Simulation summary

tetragonal Al₅Co₄Pd [P4/mmm] was studied in r2SCAN, where its field gradient Vzz (Pd) equals 1.99 ×10²¹ V/m², its field gradient's asymmetry (Pd) equals 0.43, its quadrupole coupling size (Pd) equals 31.7 MHz and its highest NQR line (Pd) equals 9.20 MHz.
monoclinic Ca₂GaGeN [P2₁/m] was studied in r2SCAN, where its shear modulus equals 42.8 GPa, its Young's modulus equals 104 GPa, its Poisson ratio equals 0.22, its density equals 3.89 g/cm³, its hydrostatic bulk modulus equals 58.6 GPa and its universal anisotropy index equals 0.50.
rhombohedral KLaSTe [R3m] was studied in HSE06, where its calculated least direct gap equals 2.89 eV, its calculated band gap with spin-orbit coupling equals 2.09 eV and its calculated least direct gap with spin-orbit coupling equals 2.79 eV.
ilmenite-type MnNiO3 [R-3] was studied in HSE06+BSE, where its binding energy of the lowest direct exciton equals 0.962 eV and its energy of the lowest bright exciton equals 2.519 eV.
orthorhombic F₆MoTlZn [Imma] was studied in HSE06, where its sizes of the largest moments within atomic spheres (Mo) equals 1.74 μB.
Within r2SCAN, cubic GeO₂ [Pa3̄] is found to have a volume of 8.6 Å³ per atom. In experiments on GeO2 (P42/mnm), the volume is 9.26 Å³/atom (diffraction).
trigonal LuNaPoTe [P3m1] (periodic 3/3 multilayer) was studied in PBEsol, where its bulk modulus equals 31 GPa.
Within r2SCAN+rVV10, ThHBr2 [R3m] is found to have an energy above hull of 67 meV/atom, a cohesive energy of 4.30 eV/atom, a density of 6.71 g/cm³ and a formation energy with spin-orbit coupling of -1.376 eV/atom.
Within r2SCAN+rVV10, orthorhombic BiLa₄NS₂ [Cmcm] is found to have a volume of 27.4 Å³ per atom.
tetragonal AgAu₂Mg [I4/mmm] was studied in r2SCAN, where its states at the Fermi level equals 0.26 per eV per atom.
trigonal GeO₂(101̄0)/Ba₃MgNb₂O₉(0001) was studied in r2SCAN+rVV10 with HSE06 band edges, where its valence offset (film less substrate) equals -0.747 eV and its conduction offset (film less substrate) equals 0.427 eV.
rankinite (Ca₃O₇Si₂) was studied in r2SCAN, where its mean Bader charge (Ca) equals 1.63 e, its mean Bader charge (Si) equals 3.30 e and its mean Bader charge (O) equals -1.64 e.
Within r2SCAN, orthorhombic ordered Zr₁.₅Ti₀.₅Sn [Ibam] is found to have an electrons per atom (filled shells, Sn 5p) of 3.1 and a band centre from the Fermi level (filled shells, Sn 5p) of -2.59 eV.
Within r2SCAN, AlB2-type B₂Mo (remark: metallic, and in good metals electrons carry most of the heat) is found to have a bulk over shear modulus of 1.83, a longitudinal sound speed of 8.54 km/s, a transverse sound speed of 4.80 km/s, a mean sound speed of 5.34 km/s, a Debye temperature of 772 K and a minimum lattice thermal conductivity of 2.4 W/(m K). In experiments on B2Mo (phase not stated), the Debye temperature is 534 K (calorimetric, low-temperature heat capacity).
A neutral Mg antisite on the Ag site (Mg_{Ag}) in tetragonal Ag₂BaMg₆ [P4/mmm] (36 atoms per supercell) was studied in r2SCAN+SOC, where its density of states within about 0.4 eV of the Fermi level equals 0.478 states/eV per atom.
Within WC, orthorhombic ordered Mg₀.₅Hg₀.₅S [Pmc2₁] (remark: doubtful: it includes the strain energy of another functional's geometry) is found to have an energy relative to the R-3m structure of -34.91 meV/atom.